Calculated properties

* 2H-CuScO2 in P63/mmc: DFT-PBEsol (remark: without LO-TO splitting) highest zone-center phonon 740 cm-1
* In2Ti6N in No. 164: DFT-r2SCAN density 6.00 g/cm³, cohesive energy 4.85 eV/atom, states at Fermi level 0.59 per eV per atom
* YCeAg2Se4 in No. 12, (100) surface, thickness t = 18.5 Å: DFT-PBEsol surface ionization energy 3.81 eV
* cesium triborate in No. 19, gap: HSE06, wavelength: 589, thickness: 500: r2SCAN with independent particles and HSE06's gap spread of the onset of absorption between polarisations 0.13 eV, absorption coefficient at 589 nm 0.00 per μm, electronic permittivity by independent particles 2.45, Abbe number 78.6
* Be2PdNi2 in No. 123: DFT-r2SCAN density 8.00 g/cm³, cohesive energy 4.57 eV/atom, states at Fermi level 0.49 per eV per atom
* Ba3SnN in Pm-3m: r2SCAN+rVV10 calculated band gap 0.00 eV
* MoTiTe4 in No. 31: r2SCAN+D3(BJ) calculated band gap 0.00 eV
* CaSrI3 in No. 36: r2SCAN+rVV10 density 4.53 g/cm³, energy above competing phases 66 meV/atom, cohesive energy 3.36 eV/atom
* VTiSiGe in No. 35: PET-OMAD-S (machine-learned potential) lowest optical phonon at the zone centre (negative if imaginary) -34.84 cm⁻¹
* magnesium germanium nitride in No. 166, +3% equibiaxial strain in (0001): DFT-PBEsol elastic constant C13 41.54 GPa, elastic constant C33 369.5 GPa, elastic constant C44 119.4 GPa, energy relative to the unstrained cell 27.07 meV/atom, mean in-plane stress, positive in tension 14.40 GPa, Poisson's ratio (Hill average) 0.191
* AlCuNi in No. 156: DFT-r2SCAN density of states within about 0.2 eV of the Fermi level 0.508 states/eV per atom, mean Fermi velocity 5.108 10⁵ m/s, shear modulus (Hill average) 59.69 GPa, Young's modulus (Hill average) 158.4 GPa, elastic constant C11 239.0 GPa, elastic constant C12 108.4 GPa
* YSeH in No. 187: DFT-PBEsol shear modulus (Hill average) 70.62 GPa, Young's modulus (Hill average) 168.2 GPa, elastic constant C11 183.2 GPa, elastic constant C12 51.03 GPa, elastic constant C13 38.90 GPa
* MoWSTe3 in No. 44, -3% equibiaxial strain in (010): DFT (LDA) calculated band gap 0.35 eV
* LiAgCl2 in P63mc: DFT-r2SCAN density 4.02 g/cm³, energy above competing phases 26 meV/atom, cohesive energy 3.09 eV/atom
* FeNiSr2O6 in No. 225: DFT-r2SCAN magnetic moment 0.44 μB/atom [experiment: SrFe0.5Ni0.5O3 (alloy, Pm-3m): saturation moment per atom 0.36 μB (5 K, SQUID magnetometry)]
* Ba5Nb2O9(O2) in Cm: r2SCANh calculated least direct gap 4.18 eV, density 6.11 g/cm³